First-principles data

Compound & Space group & System & experiment & Functional & Remark & Result \\
\hline
MgHfIrPd & F-43m & - & - & r²SCAN & - & volume 16.5 Å³ per atom \\
hexagonal SrGaSbO & P6₃mc & - & - & r²SCAN & - & highest phonon frequency 619 cm-1; mean phonon frequency 195 cm-1; Debye temperature of the mean phonon frequency 373 K; widest phonon gap 193 cm-1; zero point energy 36.2 meV/atom; isochoric specific heat at 298 K 0.307 J/(g K) \\
tetragonal ZnBr₂ & I4₁/acd & Zn-site Mg, in the growth that favours it most & - & r2SCAN+rVV10 with HSE06 band edges & further charges may be stable & formation energy with Fermi level at valence band top (charge 0) 0.32 eV \\
rhombohedral MgAgCl₃ & R3̄ & - & - & r²SCAN & - & calculated band gap 3.62 eV \\
rhombohedral Ag₂Cr₃TaS₈ & R3̄m & - & - & r2SCAN shifted to the HSE06 gap & - & refractive index at long wavelengths 3.38; electronic permittivity 11.4; refractive index at 589 nm 3.38; birefringence at long wavelengths 0.092; birefringence at 589 nm 0.030; onset of direct absorption at 1 per μm 0.86 eV \\
monoclinic Fe₂CoPt₆Ni₃ & C2/m & - & - & PBEsol & - & formation energy -0.14 eV per atom \\
orthorhombic K₂BaCdAs₂ & Pmc2₁ & - & - & HSE06 & - & calculated least direct gap 0.79 eV; calculated band gap with spin-orbit coupling 0.73 eV \\
orthorhombic Ca₅Rh₂Au₂ & Cmce & - & - & r²SCAN & - & formation energy -0.54 eV per atom \\
orthorhombic Ni₂CuIn₅ & Imm2 & - & - & r2SCAN+rVV10 & - & volume 19.3 Å³ per atom \\
tetragonal GeSe & I4/m & - & GeSe (Pnma): band gap 1.08 eV (powder, optical reflectance) & HSE06 & - & calculated band gap 1.53 eV \\
TlSc2IO8 & Cmmm & - & - & r²SCAN & - & field gradient Vzz (I) 1.97 ×10²¹ V/m²; field gradient's asymmetry (I) 0.57; quadrupole coupling size (I) 32.8 MHz; highest NQR line (I) 9.31 MHz \\
orthorhombic C₁₀H₆Br₂ & Pnma & - & - & r2SCAN+rVV10 & - & energy above hull 245 meV/atom; cohesive energy 5.11 eV/atom; density 2.15 g/cm³ \\
MoSi2N4 on GeSe & - & - & - & r2SCAN+rVV10 & - & binding energy 18.92 meV/Å²; spacing 3.322 Å; interface dipole -0.20 eV \\
orthorhombic CsCuZnHfS₄ & Ama2 & - & - & r2SCAN+rVV10 & - & magnetic moment 0.00 μB per atom \\
LaYNi2B2N2 & P4mm & - & - & r²SCAN & - & volume 12.2 Å³ per atom \\
monoclinic Ge(BF₄)₂ & C2 & - & - & r2SCAN+rVV10 and r2SCAN & - & strongest infrared line 1216 cm-1; strongest infrared line's intensity 930 km/mol; total infrared intensity 5725 km/mol; highest polar longitudinal frequency 1306 cm-1 \\
monoclinic Cs₃MoBr₇ & Cm & - & - & r2SCAN+U+rVV10 & - & magnetisation 0.055 T \\
monoclinic Ag₆Au₂In & C2/c & - & - & r²SCAN & - & volume 18.0 Å³ per atom \\
Ag3PO4 & C2/c & (10-1) surface, ending in half a plane of Ag over O, from the bulk band edges & - & HSE06 & - & surface electron affinity 4.01 eV \\
Zn2Al3GaSe8 & R-3m & - & - & HSE06 & - & formation energy -0.88 eV per atom \\
(0 2 1) monoclinic Ga₇BN₈ surface & Cm & top layer N, then Ga₄N₃, from the bulk band edges & - & r²SCAN & - & surface electron affinity 2.63 eV \\
orthorhombic FeNi₆Zn₅ & Cmmm & - & - & r²SCAN & - & electrons per atom (filled shells, Fe 3d) 6.6; band centre from the Fermi level (filled shells, Fe 3d) -3.56 eV; electrons per atom (filled shells, Ni 3d) 9.0; band centre from the Fermi level (filled shells, Ni 3d) -1.90 eV; electrons per atom (filled shells, Zn 3d) 10; band centre from the Fermi level (filled shells, Zn 3d) -7.46 eV \\
tetragonal Ba₂ZrTe₂S₂ & I4/mmm & - & - & r2SCAN+rVV10 & - & nearest neighbours (Zr–S) 2.51 Å; nearest neighbours (Zr–Te) 2.93 Å; nearest neighbours (Ba–S) 3.39 Å \\
La5AuTe4 & I4/m & - & - & r2SCAN+rVV10 & - & interband ε2 (3 eV) 4.7; interband ε2 (5 eV) 8.2 \\
K(110) on a SrTiO₃(100) substrate & - & - & - & r2SCAN+rVV10 & this method failed a lab check: work of separation & work of separation 1.11 J/m² \\
Ca2Mg12Al7 & P-3 & - & - & r²SCAN & - & bulk modulus 46 GPa \\
orthorhombic Nd₄O₄Se₃ & Amm2 & mobile holes (h⁺) & - & r2SCAN+SOC & - & Seebeck coefficient at 600 K (doping 1e+18 per cm³) 718 μV/K; Seebeck coefficient at 600 K (doping 1e+19 per cm³) 520 μV/K; Seebeck coefficient at 600 K (doping 1e+20 per cm³) 324 μV/K; Seebeck coefficient at 600 K (doping 1e+21 per cm³) 130 μV/K \\
trigonal SrPtPoO₆ & P312 & - & - & PBEsol & - & lowest optical phonon at the zone centre (negative if imaginary) 104.7 cm⁻¹ \\
rhombohedral Ag₃AuSe₂ & R3̄m & - & - & LDA & doubtful: it relaxed to a cell whose proportions differ from the given one's by over 8% & electron effective mass 0.44 electron masses \\
tetragonal TiVMo₂ & P4/mmm & - & - & r²SCAN & - & wavelength (dip in reflectance) 410 nm; reflectance (dip in reflectance) 55 % \\
rhombohedral K₃Na₃CoBr₈ & R3̄m & - & - & r2SCAN+U+rVV10 & - & electron density of states mass 16 m_e; effective density of conduction states at 300 K 1.6e+21 per cm³; distance to the next conduction band of its spin 0.38 eV; hole mass 4.9 m_e; hole density of states mass 4.9 m_e; effective density of valence states at 300 K 2.7e+20 per cm³ \\
pyrochlore Tl₂Ru₂O₇ & - & - & - & r²SCAN & - & mean spins with what they induce (Ru) 1.89 μB \\